First-principles data

compound & symmetry & system & method & remark & result & measured \\
\hline
monoclinic TbHoO$_{4}$H$_{2}$ & Pm & - & r2SCAN & 4f levels left out & convex hull distance ΔE$_{hull}$ 1 meV atom⁻¹; volumetric mass density 7.37 g/cm³ & - \\
monoclinic Pd$_{2}$SrF$_{8}$ & C2/m & - & r2SCAN & - & mean atoms-in-molecules (AIM) charge on Sr 1.77 e; mean atoms-in-molecules (AIM) charge on Pd 1.62 e; mean atoms-in-molecules (AIM) charge on F -0.63 e & - \\
Al$_{2}$TiO$_{5}$ (010) on a SrGd$_{2}$O$_{4}$ (001) substrate & - & - & r2SCAN+rVV10 & - & W$_{sep}$ 2.00 J m⁻²; d$_{min}$ (film–substrate) 1.81 Å; interface dipole potential 2.14 eV & - \\
cubic AuPdMgY & F$\bar{4}$3m & - & r2SCAN & - & C$_{11}$ 125 GPa; C$_{12}$ 77.8 GPa; C$_{44}$ 12.5 GPa & - \\
monoclinic AlPd$_{8}$Si$_{2}$ & C2/m & - & r2SCAN & - & ε$_{1}$ at 633 nm -2.7; ε″(633 nm) 18 & - \\
monoclinic CoCdCl$_{4}$ & C2/m & - & HSE06 & - & largest sphere-integrated Co moment magnitude 2.70 Bohr magnetons & - \\
β-HfF$_{4}$ & - & - & r2SCAN shifted to the HSE06 gap & - & real part of the refractive index at 589 nm with the electric field 55° off the a axis 1.56; refractive index along the b axis at 589 nm 1.60; n at 589 nm along the indicatrix axis 19° from the crystallographic c axis 1.60 & - \\
monoclinic YNaO$_{2}$ & C2/c & - & r2SCAN & - & formation energy per atom -3.05 eV atom⁻¹ & - \\
tetragonal GaInCa$_{2}$ & P4/mmm & - & r2SCAN & - & electron occupation of the 4p subshell per gallium atom 2.7; occupied Ga 4p band center relative to the Fermi level -1.47 eV & - \\
trigonal Ga$_{8}$TeSe$_{4}$S$_{3}$ & P3m1 & ε$_{biax}$ = -0.8% in the (0001) plane & rev-vdW-DF2 & - & strain energy E$_{s}$ 1.240 meV atom⁻¹; average in-plane stress (tensile positive) -0.917 GPa & - \\
monoclinic Zr$_{2}$CrNa$_{2}$Se$_{6}$ & C2/m & - & r2SCAN & - & T$_{N}$ 11 K; mean-field estimate of the ordering temperature 19 K; Curie–Weiss temperature 0.58 K & - \\
triclinic Ga$_{3}$InPAs$_{3}$ & P1 & (010)-oriented surface, 4.0 Å thick film & PBEsol & - & calculated lowest direct bandgap 1.771 eV & - \\
cubic Hf$_{3}$PTe$_{3}$ & I4$_{1}$32 & - & r2SCAN & - & DOS at the Fermi level 0.20 per eV per atom & - \\
triclinic Li$_{7}$CmO$_{6}$ & P1 & - & r2SCAN & - & m$_{h}$* at 11° from [1$\bar{1}$1] 0.97 m_0; m$_{h}$* at 9° from [10$\bar{1}$] 6.0 m_0; m$_{h}$* (12° from b) 13 m_0 & - \\
hexagonal Sn$_{2}$RhHf$_{6}$ & P$\bar{6}$2m & - & r2SCAN & - & D(E$_{F}$) with spin-orbit interaction 0.63 per eV per atom & - \\
orthorhombic ZnScLa$_{2}$ & Imm2 & - & r2SCAN & - & compression modulus 40 GPa & - \\
tetragonal Y$_{2}$MgCBi & P4/mmm & - & r2SCAN & - & Y-4d N(E$_{F}$) per eV per Y atom 0.63; C-2p N(E$_{F}$) per eV per C atom 0.11; Bi-6s N(E$_{F}$) per eV per Bi atom 0.020; Bi-6p N(E$_{F}$) per eV per Bi atom 0.064 & - \\
monoclinic Sn$_{4}$Co$_{2}$Y$_{3}$ & C2/m & - & r2SCAN & - & mean atoms-in-molecules (AIM) basin volume for Y 17.1 Å3; mean atoms-in-molecules (AIM) basin volume for Co 16.8 Å3; mean atoms-in-molecules (AIM) basin volume for Sn 30.2 Å3 & - \\
tetragonal GaZnTiTa & I$\bar{4}$m2 & - & PET-MAD-S 1.6 (machine-learned potential) & - & elastic stiffness coefficient c$_{44}$ 127.9 GPa; VRH Poisson's ratio 0.268; v$_{L}$ (polycrystal) 4.810 km/s; v$_{t}$ (polycrystal) 2.708 km/s; Debye temperature from elastic constants 359.4 K & - \\
AuZn5 & P-62m & -1.5% biaxial strain in the (0001) plane, other dimensions held & MACE-MPA-0 (machine-learned potential) & - & strain energy E$_{s}$ 4.368 meV atom⁻¹; average in-plane stress (tensile positive) -3.255 GPa & - \\
Cs2CdI3Cl & Immm & - & HSE06 & - & calculated bandgap 2.83 eV & - \\
ZrSSe & P21/m & - & HSE06+D3 & - & lattice parameter along the a axis 6.202 Å; lattice constant b 3.721 Å; lattice parameter c 6.432 Å; volumetric mass density 4.527 g/cm³; mean distance to the closest neighbouring atom 2.591 Å; angle between the a and c axes of the conventional cell 90.75 degrees & - \\
monoclinic BaSbBr & P2$_{1}$/m & - & r2SCAN+rVV10 & - & Ba-5d N(E$_{F}$) per eV per Ba atom 0.002; Sb-5s N(E$_{F}$) per eV per Sb atom 0.002; Sb-5p N(E$_{F}$) per eV per Sb atom 0.010; Br-4p N(E$_{F}$) per eV per Br atom 0.00 & - \\
CoSn2 & I4/mcm & - & r2SCAN & - & atomic volume 18.1 Å3/atom & volume = 18.42 Å³/atom (diffraction) \\